{"compound": "hexagonal ZnRuAs", "space_group": "P-62m", "method": "TM", "calculated band gap [eV]": 0.00}
{"compound": "rhombohedral Mo₂Si₃C₅", "space_group": "R3m", "system": "+2% isotropic strain within the (0001) plane", "method": "DFT (PBEsol)", "calculated band gap [eV]": 0.00}
{"compound": "rhombohedral Ag₃InF₆", "space_group": "R-3c", "method": "hybrid DFT (HSE06)", "calculated band gap [eV]": 2.85}
{"compound": "monoclinic U₂Pu₃O₁₀", "space_group": "C2/m", "method": "r2SCAN+U", "calculated band gap [eV]": 0.06}
{"compound": "chalcopyrite AgAlS2", "space_group": "I-42d", "method": "r2SCAN+D3(BJ)", "calculated band gap [eV]": 2.49, "measured": "band gap 3.13 eV (single crystal, room-temperature gap)"}
{"compound": "rhombohedral Ga₄Al₃N₄As₃", "space_group": "R3m", "method": "DFT (r2SCAN)", "calculated band gap [eV]": 0.00}
{"compound": "hexagonal CoAl₆Ge₂", "space_group": "P-6", "system": "ε_[11-20] = -4.5%, uniaxial", "method": "SCAN", "calculated band gap [eV]": 0.00}
{"compound": "rhombohedral SnNbSe₂", "space_group": "R-3m", "method": "DFT (r2SCAN)", "calculated band gap [eV]": 0.00}
{"compound": "chalcopyrite MgGeAs₂", "system": "start: r²SCAN", "method": "GW (G0W0@r2SCAN)", "calculated band gap [eV]": 1.70}
{"compound": "GdRh2Si2", "space_group": "I4/mmm", "method": "DFT (r2SCAN)", "calculated band gap [eV]": 0.00, "measured": "band gap 0 eV (a metal, no gap)"}
{"compound": "La4Ti3O12", "space_group": "R-3", "method": "DFT (PBEsol)", "calculated band gap [eV]": 2.99, "measured": "band gap 3.9 eV (powder, diffuse reflectance)"}
{"compound": "orthorhombic FeNbTe₂", "space_group": "Pmna", "method": "hybrid DFT (HSE06)", "calculated band gap [eV]": 0.00}